DFT results

With r2SCAN+rVV10, we obtain for C12H20MnN6O8S2 [C2/m] an electron band mass of 4.70 m₀. Calculations on La3Tl3S3Te2Se [Cm] with PBEsol yield a cell volume per atom of 31.1 Å³ per atom. Calculations on Zn0.875Cd0.125S0.5625Te0.4375/Cd0.1875Mg0.8125S on GaAs(001) with HSE06 + SOC yield a conduction band lineup (Cd0.1875Mg0.8125S measured from Zn0.875Cd0.125S0.5625Te0.4375) of 0.009 eV, a valence band lineup (Zn0.875Cd0.125S0.5625Te0.4375 measured from Cd0.1875Mg0.8125S) of 1.921 eV, a computed bandgap of Zn0.875Cd0.125S0.5625Te0.4375 of 1.960 eV and a computed bandgap of Cd0.1875Mg0.8125S of 3.889 eV. With HSE06, we obtain for Cu2SnSb [P-6m2] a N(E) within ~0.4 eV of E_F of 0.321 states/eV per atom and a largest normal-mode wavenumber at the simulation cell's Brillouin-zone center of 214.1 cm-1. With LAK, we obtain for α-UO3 [P-3m1] (remark: doubtful: it includes the strain energy of another functional's geometry) a heat of formation of -3.37 eV/atom. Measurements on UO3 (Pm-3m) find a formation enthalpy of -1209 kJ/mol (298.15 K, evaluated calorimetric data). Calculations on Sr2CoTiO6 [Fm-3m] with r2SCAN+U yield a shear modulus G of 114 GPa, a modulus of elasticity in tension of 283 GPa, a Poisson ratio of 0.24, a D_calc of 5.59 g cm⁻³, a bulk modulus of 185 GPa and a universal elastic anisotropy index of 0.08. Calculations on Ag2TeSe2S [Cc] with r2SCAN+rVV10 yield a slope of E_g versus pressure of -427 meV/GPa, a computed volumetric deformation potential of the energy gap of 4.70 eV and a bulk modulus of 11.0 GPa. Calculations on a (103)-oriented ScIrAl5 surface [P4/mmm] with r2SCAN yield a surface formation energy of 1.70 J m-2.